## TeO2 (space group P43212)
r²SCAN+D4 results
mean atomic volume: 14.7 Å³/atom
experiment: volume 14.70 Å³/atom (diffraction)

## Sn₄Ga₄Ba₃ (space group Immm, No. 71)
r2SCAN meta-GGA results
mean atomic volume: 29.8 Å³/atom

## Ti6SnPb (space group F4132)
GGA-PBEsol results
mean atomic volume: 17.6 Å³/atom

## TbHo3S6 (space group P21/m)
r2SCAN meta-GGA results
mean atomic volume: 22.9 Å³/atom

## Tl₅I₄Br (space group Immm, No. 71)
r²SCAN+rVV10 results
mean atomic volume: 40.7 Å³/atom

## CdAg₃Na₃Cl₈ (space group R3̄m, No. 166)
r2SCAN meta-GGA results
mean atomic volume: 23.1 Å³/atom

## Ga₄Zn₂YCa (space group Amm2, No. 38)
r²SCAN+SOC results
mean atomic volume: 18.9 Å³/atom

## SrBr2 (space group R-3m)
r²SCAN+D3(BJ) results
mean atomic volume: 36.5 Å³/atom
experiment: SrBr2 (P4/n): volume 32.08 Å³/atom (diffraction)

## HgRhZr₂ (space group P4/mmm, No. 123)
HSE06 hybrid DFT results
remark: doubtful: it relaxed to a cell whose proportions differ from the given one's by over 8%
mean atomic volume: 19.4 Å³/atom

## Ta₄Ti₂ZrHfGe₄ (space group Amm2, No. 38)
GGA-PBEsol results
mean atomic volume: 17.4 Å³/atom

## Zr5O2 (space group C2/c)
r2SCAN meta-GGA results
mean atomic volume: 17.1 Å³/atom

## SnTl₄S₄ (space group P2₁/c, No. 14)
r²SCAN+rVV10 results
mean atomic volume: 28.2 Å³/atom
experiment: volume 28.52 Å³/atom (293 K, diffraction)

## PaYS₃ (space group Pnma, No. 62)
r2SCAN meta-GGA results
mean atomic volume: 21.7 Å³/atom

## Al₃GaZn₄Sr₂ (space group P4̄m2, No. 115)
r2SCAN meta-GGA results
mean atomic volume: 20.6 Å³/atom

## Mn₂ScBa₃O₉ (space group P3̄m1, No. 164)
r2SCAN meta-GGA results
remark: not the ground state
mean atomic volume: 12.8 Å³/atom

## Mg₂NaCsSbAs (space group Imm2, No. 44)
PET-MAD-S 1.6 (machine-learned potential) results
mean atomic volume: 31.5 Å³/atom